First-principles data

sulvanite (Cu3VS4) was studied in BLYP, where its mh* (harmonic average over directions) equals 0.841 m_0.
V substituting for Mo (site 2 of 4) in Mo4S3Se5 [P3m1] (1 in 12) was studied in r²SCAN+D3(BJ), where its substitution energy equals 0.00 eV.
SrAg2Ge2 [I4/mmm] was studied in PBEsol, where its density of states within about 0.2 eV of the Fermi energy equals 0.301 states/eV per atom, its Voigt–Reuss–Hill shear modulus equals 36.69 GPa, its modulus of elasticity (Hill average) equals 94.25 GPa, its elastic modulus C11 equals 127.9 GPa, its elastic modulus C12 equals 24.22 GPa and its elastic modulus C13 equals 58.04 GPa.
Within optB88-vdW, sulvanite-type Cu3TaSe4 [P-43m] (+2.4% uniaxial strain along [111]) is found to have a mh* (harmonic average over directions) of 0.658 m_0, a ΔE vs. the undeformed cell of 1.801 meV/atom and a uniaxial stress σ (positive in tension) of 1.119 GPa.
KPb2ReO6 [P21/m] was studied in r2SCAN, where its formation energy per atom equals -1.66 eV/atom.
RhSb3 [Im-3] was studied in PBEsol, where its average linear CTE at 300 K from full quasi-harmonic PBEsol calculations equals 7.2 10⁻⁶/K and its PBEsol percentage of the other modes' thermal expansion cancelled at 300 K by phonons that stiffen on expansion equals 3 %. Measurements on it find a linear thermal expansion coefficient of 12.7 10⁻⁶/K (skutterudite).
Within r2SCAN, ZrTaC2 [R-3m] is found to have a magnetic moment of 0.00 Bohr magnetons per atom.
Nd2Si2O7 [C2/m] was studied in PET-OMat, quasi-harmonic to first order (on a structure that the potential relaxed and DFT didn't), where its Grüneisen γ (300 K, ML potential) equals 0.30.
Ba2SrHfTi2O9 [Cmmm] (-1% biaxial strain in the (001) plane) was studied in r2SCAN, where its length of lattice vector a equals 5.640 Å, its cell length b equals 16.89 Å, its unit-cell parameter c equals 4.069 Å, its ρ equals 6.688 g/cm³, its average nearest-neighbor distance ⟨dNN⟩ equals 2.137 Å and its minimum first-shell coordination distance d_min of Sr equals 2.797 Å.
Li2MoO4 [I-4] was studied in r2SCAN, where its V/N equals 13.3 Å^3/atom. When Li2MoO4 (R-3) is measured, the volume is 13.49 Å³/atom (150 K, diffraction).
Within r²SCAN+rVV10, HgCdSiSe4 [I-4] is found to have a formation energy per atom of -0.50 eV/atom.
Within PBE, the (11-20) surface plane of norsethite BaMgC2O6 [R-3m] (10.2 Å film) is found to have a surface IP of 6.44 eV.
GdCr2B6 [Immm] was studied in PBE, where its maximum on-site magnetic moment equals 6.84 Bohr magnetons, its magnetic polarization J equals 0.91 T, its Fermi-level spin polarization magnitude equals 0.0 % and its FM stabilisation energy against the most favourable competing order equals 8 meV per magnetic atom.
Within r²SCAN+rVV10, CoO(OH) [Pmn21] (no spin) is found to have a ρ of 5.64 g/cm³ and a cohesive energy (E_coh) of 4.55 eV/atom. Measurements on CoO(OH) (NaHF2 type, R-3m) find a density of 4.92 g/cm³ (X-ray density, X-ray powder diffraction).
Within r²SCANh, RbKNb2O6 [Imm2] (no spin) is found to have a formation energy per atom of -2.74 eV/atom.
Within r²SCAN+rVV10, RbTa(PO4)2 [C2/m] is found to have a formation energy per atom of -2.70 eV/atom.
PbSnI2 [R-3m] was studied in r²SCAN+rVV10, where its magnetic moment equals 0.00 Bohr magnetons per atom.
ScMoTc2 [Fm-3m] was studied in r2SCAN, where its ρ equals 8.97 g/cm³, its E_hull (compound itself excluded from the hull) equals 54 meV/atom, its cohesive energy (E_coh) equals 5.73 eV/atom and its DOS at the Fermi level equals 0.87 per eV per atom.
Within HSE06, Ba3AlP3 [Cmce] is found to have a calculated electronic band gap of 1.34 eV.
Within r²SCAN+rVV10, RbFe2Te3 [Cmcm] is found to have a ρ of 5.11 g/cm³, an E_hull (compound itself excluded from the hull) of -22 meV/atom and a cohesive energy (E_coh) of 3.51 eV/atom.
Within r²SCAN+U+rVV10, NaV2F7 [Imma] is found to have a ρ of 3.02 g/cm³ and an E_hull (compound itself excluded from the hull) of 47 meV/atom.
Within r2SCAN, K2Pd3S4 [Fmmm] is found to have a formation energy per atom of -0.84 eV/atom.
Within r2SCAN, LuCuO2 [R-3m] is found to have a magnetic moment of 0.00 Bohr magnetons per atom.
NbCu [I41/amd] was studied in r2SCAN, where its density of states within about 0.2 eV of the Fermi energy equals 0.987 states/eV per atom, its mean carrier speed at the Fermi energy equals 3.095 10⁵ m/s, its polarization-averaged intraband plasma energy equals 4.969 eV, its ab-plane unscreened plasma frequency equals 4.119 eV, its free-carrier plasma energy in the c direction equals 6.336 eV and its direction-averaged resistivity scaling figure of merit (ρ0λ) equals 8.267 10⁻¹⁶ Ω m².